{"formula": "Y2Mg3In4", "sg": "Cmce", "xc": "DFT (r2SCAN)", "Y 4d contribution to N(EF) in states per eV per Y atom": 1.03, "In 5s contribution to N(EF) in states per eV per In atom": 0.046, "In 5p contribution to N(EF) in states per eV per In atom": 0.36}
{"formula": "tetragonal PbMn(SO4)2", "sg": "P43212", "xc": "r2SCAN+U", "average vibrational frequency of the lead atoms [cm-1]": 68, "average vibrational frequency of the manganese atoms [cm-1]": 172, "average vibrational frequency of the sulfur atoms [cm-1]": 677, "average vibrational frequency of the oxygen atoms [cm-1]": 493}
{"formula": "orthorhombic Ca3SiO", "sg": "Imma", "xc": "SCAN0", "calculated minimum vertical band gap [eV]": 1.295, "measured": "band gap = 0.87 eV (powder, diffuse reflectance)"}
{"formula": "A15 Nb3Pb", "xc": "DFT (r2SCAN)", "V/N [Å^3/atom]": 19.2, "measured": "volume = 18.30 Å³/atom (diffraction)"}
{"formula": "triclinic RbCON4H", "sg": "P-1", "case": "(001) surface, terminated by 2 N, with RbN beneath", "xc": "DFT (r2SCAN)", "outward relaxation of surface N atoms relative to the slab center [angstrom]": -0.12}
{"formula": "rhombohedral La2MgNiO6", "sg": "R-3", "case": "N_O center", "xc": "r2SCAN with HSE06 band edges", "zero-phonon line energy E_ZPL for capture of a hole by the defect with charge -1 [eV]": 1.93, "lattice relaxation energy for hole capture by the -1 charge state [eV]": 0.55, "mean energy of the phonons coupled to hole capture by a centre of charge -1 [meV]": 49, "lower limit on the Huang–Rhys factor for hole capture by a center of charge -1": 11.4, "PL peak position for radiative hole capture by the -1 charge state [eV]": 1.38}
{"formula": "NbCo3B2", "sg": "P6/mmm", "xc": "DFT (r2SCAN)", "Im ε_inter at ħω = 0.5 eV": 59, "Im ε_inter at ħω = 0.75 eV": 41, "Im ε_inter at ħω = 1 eV": 31, "Im ε_inter at ħω = 1.25 eV": 39, "Im ε_inter at ħω = 1.5 eV": 39, "Im ε_inter at ħω = 2 eV": 22}
{"formula": "CaSnO3/SrHf0.5Sn0.5O3 on SrHf0.5Sn0.5O3(001)", "xc": "a dielectric-dependent hybrid+SOC", "VBO (CaSnO3 − SrHf0.5Sn0.5O3) [eV]": 0.003, "calculated energy gap of CaSnO3 [eV]": 4.466, "calculated energy gap of SrHf0.5Sn0.5O3 [eV]": 6.754}
{"formula": "tetragonal Co2Cu2Al", "sg": "I4/mmm", "xc": "DFT (PBEsol)", "elastic stiffness coefficient c13 [GPa]": 173.6, "elastic stiffness coefficient c33 [GPa]": 207.1, "elastic stiffness coefficient c44 [GPa]": 147.2, "largest single-site spin moment (m_max) [μB]": 0.650, "isotropic Poisson ratio (VRH)": 0.324, "polycrystalline longitudinal sound velocity [km s⁻¹]": 5.947}
{"formula": "CsCl-type ScCu", "xc": "DFT (r2SCAN)", "remark": "without LO-TO splitting", "highest-frequency Γ mode without LO–TO splitting [cm-1]": 194}
{"formula": "cubic K2YO6I", "sg": "Fm-3m", "case": "+3% biaxial strain parallel to (001), zero out-of-plane strain", "xc": "DFT (LDA)", "calculated minimum vertical band gap [eV]": 0.947}
{"formula": "tetragonal Hf6InSn", "sg": "P4/mmm", "xc": "DFT (r2SCAN)", "perceptual lightness L*": 78, "redness (a*)": 5, "CIELAB b*": 3, "C*ab": 6}